r2SCAN+rVV10 run on melt-quenched amorphous Zr0.9Ti0.1O2 (remark: a learned potential made the glass) finished: harmonic cV at 500 K = 0.562 kJ/(kg K), harmonic cV at 600 K = 0.581 kJ/(kg K)
r2SCAN+U run on YCu2F6 in C2/m finished: Fermi-level density of states = 0.42 per eV per atom
r²SCAN run on AgHf(BO3)2 in C2/c finished: absolute value of the spin moment μS at the Ag site (SOC included) = 0.39 μB
r²SCAN run on Hf3Co2RhGa3 in P-62m finished: B0 = 159 GPa
HSE run on ordered Hf0.5Zr0.5O2 in Pc, pair made of Mg at the Hf position and a H interstitial, an ordered alloy (remark: the host may rearrange around Mg_Hf–H_i(+1)) finished: metastable (+/0) charge transition level above the VBM = 1.26 eV, metastable (+/0) charge transition level below the CBM = 4.32 eV
r2SCAN+rVV10 run on KAg2NpCl8 in P-1 finished: ΔEf = -1.5 eV/atom
HSE06 + spin-orbit coupling run on GeSiSe3 in C2/m, conduction-band electrons finished: (S²σ/τ)_max at room temperature subject to abs(S) ≥ 100 μV/K = 4.9 ×10¹⁰ W/(m K² s), (S²σ/τ)_max at T = 600 K subject to abs(S) ≥ 100 μV/K = 13 ×10¹⁰ W/(m K² s)
r2SCAN+rVV10 run on kesterite AgCuZnSnSe4 finished: root-mean-square displacement of tin along the c axis at 298 K = 0.107 Å, root-mean-square displacement of tin perpendicular to the c axis at 298 K = 0.106 Å, root-mean-square displacement of selenium along the c axis at 298 K = 0.118 Å, root-mean-square displacement of selenium perpendicular to the c axis at 298 K = 0.115 Å
r²SCAN run on Y2PdIn in P4/mmm finished: CIE 1976 lightness = 76, color coordinate a* = 0.00, colour coordinate b* = 5, chroma C* = 5
r2SCAN + spin-orbit coupling run on BaCaSi in Pnma, conduction-band electrons (remark: The undoped crystal's own electrons and holes change the coefficient by 10 μV/K or more up to 10¹⁸ per cm³ at 600 K and up to 10¹⁹ at 900 K, and the second set's often at heavier doping and lower temperature too. Those values hang on the gap, and on giving electrons and holes the same relaxation time. r2SCAN usually makes a gap too narrow. HSE06 gives these bands a gap of 0.68 eV) finished: (S²σ/τ)_max at T = 600 K subject to abs(S) ≥ 100 μV/K = 8.5 ×10¹⁰ W/(m K² s)
r2SCANh run on BaGa2O4 in Cm finished: magnetization M = 0.0 μB/atom
r²SCAN run on Ni9Pt7 in R-3m, (0001) surface finished: ΔE_ads of undissociated H2O at the r²SCAN level = -0.57 eV
SevenNet-0 (machine-learned potential) run on L12 VPd3, +1.6% biaxial strain in the (111) plane (remark: not the ground state) finished: cell volume per atom = 15 Å3/atom [experiment: unstrained VPd3 (I4/mmm): volume 14.34 Å³/atom (diffraction)]
HSE06 + spin-orbit coupling run on α-NaFeO2-type SrHfN2 finished: undoped thermopower at 600 K with ∇T along a = -235 uV/K, undoped thermopower at 900 K with ∇T along a = -214 uV/K, Seebeck coefficient Sc of the undoped material at 600 K = -689 uV/K, Seebeck coefficient Sc of the undoped material at 900 K = -498 uV/K
SOGGA run on K2CdCl2Br2 in I4/mmm finished: lowest optical-branch frequency at the BZ center (negative for an imaginary mode) = 29.71 cm-1, mean clamped-ion dielectric constant = 3.090, zero-frequency electronic refractive index (directional average) = 1.758, extraordinary minus ordinary refractive index = 0.006
r²SCAN run on ScZrSe3 in C2/m finished: ρλ along the worst axis = 39.8 ×10⁻¹⁶ Ω m²